Calculated properties

intermetallic CsAg [No. 221]; DFT-PBE; volumetric mass density: 4.30 g cm⁻³; E$_{hull}$ (compound itself excluded from the hull): 63 meV/atom; cohesive energy of the solid: 1.56 eV/atom; DOS(E$_F$): 0.04 per eV per atom
Lu$_2$GeC [No. 194]; r2SCAN+rVV10, for the best-conducting or the mean polarisation; first plasmon energy E$_p$ (best-conducting or mean polarisation): 16.94 eV
WNiP (tungsten nickel phosphide) [No. 189]; DFT-r2SCAN; volumetric mass density: 12.45 g cm⁻³; cohesive energy of the solid: 5.69 eV/atom; DOS(E$_F$): 0.80 per eV per atom
fcc Ti; DFT-r2SCAN; volume per atom: 17 A^3/atom; vs lab value: Ti (P63/mmc): volume = 17.64 Å³/atom (diffraction)
BAlP$_2$ [No. 115]; DFT-PBEsol; isotropic shear modulus μ (Hill approximation): 74.86 GPa; Young's modulus (Voigt–Reuss–Hill average): 184.8 GPa; elastic stiffness constant C$_{11}$: 224.4 GPa; elastic stiffness constant C$_{12}$: 32.67 GPa; elastic stiffness constant C$_{13}$: 74.23 GPa
BaHfF$_6$ (barium hafnium fluoride) [No. 67]; r2SCAN+rVV10; volumetric mass density: 6.15 g cm⁻³; cohesive energy of the solid: 6.00 eV/atom
Dy$_2$Ge$_2$O$_7$ [No. 14], nonmagnetic calculation; DFT-r2SCAN; volumetric mass density: 7.21 g cm⁻³
ordered Mg$_{0.25}$Zn$_{0.75}$O [No. 8], ordered Cm structure; PET-OMat-S (machine-learned potential); energy per atom referenced to the Pm-ordered phase with 38% unlike pairs: -0.470 meV/atom
NiAlSi (nickel aluminum silicide) [No. 216]; DFT-r2SCAN; volumetric mass density: 4.59 g cm⁻³; cohesive energy of the solid: 4.83 eV/atom; DOS(E$_F$): 0.33 per eV per atom
YOs$_3$B$_2$ (yttrium osmium boride) [No. 191]; DFT-r2SCAN; net magnetic moment μ: 0.0 Bohr magnetons per atom
Ga$_3$AsO$_6$ [No. 147]; r2SCAN+D4 (remark: without LO-TO splitting); highest optical phonon frequency at Γ: 782 cm-1
MgCrO$_2$ (magnesium chromium oxide) [No. 166]; DFT (LDA) (remark: not the ground state); density of states at the Fermi energy: 0.394 states/eV per atom; average Fermi velocity: 3.097 10⁵ m/s; spin polarisation near the Fermi level: -45.39 %; maximum local spin moment: 1.961 μ_B
intermetallic WMo$_6$(110) surface [No. 12], 4.3 Å thick film; DFT-PBE; electronic density of states near the Fermi level (within about 0.2 eV): 1.173 states/eV per atom
LiAgNb$_2$O$_6$ (lithium silver niobium oxide) [No. 148]; r2SCAN+rVV10; volumetric mass density: 5.41 g cm⁻³; E$_{hull}$ (compound itself excluded from the hull): 29 meV/atom; cohesive energy of the solid: 5.99 eV/atom
Y$_4$CS$_3$ [No. 139]; DFT-r2SCAN; minimum over directions of the r2SCAN phonon-limited resistivity ρ at 300 K: 23.91 μΩ-cm; ρ$_{ph}$(300 K) × density: 125.3 μΩ cm g/cm³
Be5Co [F-43m]; PET-OMAD-S (machine-learned potential); volume per atom: 8 A^3/atom
Si$_3$P$_2$H$_6$ [No. 199]; DFT-r2SCAN; volumetric mass density: 1.04 g cm⁻³; E$_{hull}$ (compound itself excluded from the hull): 5 meV/atom; cohesive energy of the solid: 3.23 eV/atom
Na$_4$SnSb$_3$ (sodium tin antimonide) [No. 25]; r2SCAN+rVV10; energy width ΔE of the transparent range above the lowest plasmon resonance: 1.85 eV; photon-energy span of the hyperbolic band: 1.09 eV; CIE 1976 a,b chroma: 2; CIELAB L*: 79; CIELAB a*: -2; CIELAB yellow-blue coordinate b*: 0.00
intermetallic Mo$_3$Al [No. 221]; DFT-r2SCAN (remark: without LO-TO splitting); highest optical phonon frequency at Γ: 340 cm-1
Rb2Os3O13 [C2]; DFT-r2SCAN; volumetric mass density: 4.39 g cm⁻³; E$_{hull}$ (compound itself excluded from the hull): 16 meV/atom; cohesive energy of the solid: 4.71 eV/atom
Ca$_2$AlTaO$_6$ (calcium aluminum tantalum oxide) [No. 148]; DFT-HSE06; calculated smallest direct gap: 5.93 eV; volumetric mass density: 5.75 g cm⁻³; E$_{hull}$ (compound itself excluded from the hull): 9 meV/atom
Sr$_4$SeO$_3$ [No. 221]; PET-OMAD-S (machine-learned potential); Debye characteristic temperature from elastic data: 367.1 K
La4Fe3O12 [P2/m]; r2SCAN+U; formation energy from the elements: -2.7 eV/atom
LiPd2F5 [C2/c]; DFT-r2SCAN; volumetric mass density: 5.15 g cm⁻³; cohesive energy of the solid: 3.50 eV/atom